DFT results

formula; space group; system; lab value; functional; volume per atom [Å³/atom]
rock-salt TaC; Fm-3m; +1.6% biaxial strain in the (001) plane; unstrained TaC (Fm-3m): volume = 11.04 Å³/atom (diffraction); r2SCAN; 11
Ti5Ni4Zn; P4/mmm; -; -; r2SCAN; 14
perovskite F3MnNa; -; -; volume = 12.76 Å³/atom (diffraction); vdW-DF-cx; 13
Cu2GeMnS4; Pmn21; -; -; r2SCAN; 19
CO2; C2/c; under an applied pressure of 1.5 GPa; CO2 (Pa-3) at ambient pressure: volume = 14.82 Å³/atom (150 K, diffraction); LDA; 12
C2Pr2Te; C2/c; -; -; r2SCAN; 23
O4Pb3; Pbam; +4.5% uniaxial strain parallel to [010]; unstrained O4Pb3 (P42/mbc): volume = 18.20 Å³/atom (293 K, diffraction); r2SCAN+rVV10; 17
K3Se6Tb2Tm; C2/m; -; -; r2SCAN+rVV10; 28
PSTi; Immm; -; -; MS0; 15
Mo3O7F2; Ama2; -; -; r2SCAN; 14
Am2NbO6Sc; P21/c; -; -; r2SCAN; 13
CdHfZn4; F-43m; spin-paired calculation; -; r2SCAN; 16
BeHg3S4; Amm2; -; -; PET-OMat-S (machine-learned potential); 23
Mg2NbPd3; P4/mmm; -; -; PET-MAD-S 1.6 (machine-learned potential); 16
C6H5FN2; P-1; -; -; PET-MAD-S 1.6+D3(BJ) (machine-learned potential); 10
Au2LaLi2; I4/mmm; -; -; AM05; 20